At the r²SCAN+U+rVV10 level, V<sub>3</sub>O<sub>5</sub>F in Pc, monoclinic shows a mean atomic volume of 10.1 Å3/atom.
According to DFT-r2SCAN, Na<sub>2</sub>Sb in P-62m, hexagonal has a mean atomic volume of 26.9 Å3/atom.
According to PBEsol+D3, LiHgAs in F-43m, cubic has a mean atomic volume of 20.1 Å3/atom.
At the DFT-r2SCAN level, antifluorite disodium selenide shows a mean atomic volume of 25.9 Å3/atom. As measured, it has a volume of 26.31 Å³/atom (diffraction).
According to DFT-PBEsol, YNi<sub>2</sub>P<sub>2</sub> in I4/mmm, tetragonal has a mean atomic volume of 13.6 Å3/atom.
At the DFT (LDA) level, B3 aluminum monophosphide shows a mean atomic volume of 20.0 Å3/atom.
According to r²SCAN+rVV10, SnBrF in P2<sub>1</sub>2<sub>1</sub>2<sub>1</sub>, orthorhombic has a mean atomic volume of 25.9 Å3/atom.
At the MACE-MPA-0+D3(BJ) (machine-learned potential) level, Zn<sub>3</sub>S<sub>2</sub>Se in C222, orthorhombic shows a mean atomic volume of 18.7 Å3/atom.
At the DFT-PBE level, LiSbSn2O6 in R3 shows a mean atomic volume of 13.0 Å3/atom.
At the DFT-r2SCAN level, Ag<sub>2</sub>CuPSe<sub>4</sub> in Pmn2<sub>1</sub>, orthorhombic shows a mean atomic volume of 22.9 Å3/atom.
According to DFT-PBE, La2CuNiO4 in I4/mmm has a mean atomic volume of 13.4 Å3/atom.
At the r²SCAN+D4 level, yttrium oxide iodide (YOI) in P4/nmm, tetragonal shows a mean atomic volume of 23.9 Å3/atom.
At the DFT-r2SCAN level, Pd<sub>8</sub>Pt<sub>11</sub>Zn<sub>5</sub> in P4/mmm, tetragonal shows a mean atomic volume of 14.7 Å3/atom.
According to DFT-r2SCAN, CsLi<sub>2</sub>Re<sub>3</sub>O<sub>12</sub> in R-3c, rhombohedral has a mean atomic volume of 18.2 Å3/atom.
According to PET-OMAD-S (machine-learned potential), B2 ruthenium monoaluminide ((001)-plane biaxial strain: -1%) has a mean atomic volume of 13.0 Å3/atom. Experiment gives unstrained RuAl (Pm-3m) a volume of 13.39 Å³/atom (diffraction).
According to DFT-r2SCAN, ZrV<sub>2</sub>H<sub>3</sub> in R-3m, rhombohedral has a mean atomic volume of 9.5 Å3/atom.
At the AM05 level, wurtzite indium mononitride in P6<sub>3</sub>mc, hexagonal shows a mean atomic volume of 15.6 Å3/atom. Experimentally, it has a volume of 15.39 Å³/atom (diffraction).
At the DFT-PBE level, Li<sub>2</sub>BeCl<sub>4</sub> in Ama2, orthorhombic shows a mean atomic volume of 23.2 Å3/atom.
At the DFT-r2SCAN level, tetragonal TBCCO-2201 shows a mean atomic volume of 16.0 Å3/atom. Measurements on Tl2Ba2CuO6 (Cmce) find a volume of 15.87 Å³/atom (diffraction).
According to DFT-r2SCAN, LiBeH<sub>3</sub> in C2/c, monoclinic has a mean atomic volume of 7.8 Å3/atom. As measured, LiBeH3 (Pnma) has a volume of 6.30 Å³/atom (diffraction).
At the r²SCAN+rVV10 level, hafnium tritelluride (HfTe<sub>3</sub>) in P2<sub>1</sub>/m, monoclinic shows a mean atomic volume of 29.1 Å3/atom.
According to r²SCAN+rVV10, BaMo3Te3 in P63/m has a mean atomic volume of 25.9 Å3/atom.
At the PET-OMAD-S (machine-learned potential) level, zinc-blende GaAs in F-43m shows a mean atomic volume of 22.7 Å3/atom. In the lab, GaAs (F-43m) shows a volume of 22.59 Å³/atom (diffraction).
At the DFT-PBE level, scheelite-type sodium metaperiodate in I4<sub>1</sub>/a, tetragonal shows a mean atomic volume of 15.1 Å3/atom. As measured, it has a volume of 14.18 Å³/atom (diffraction).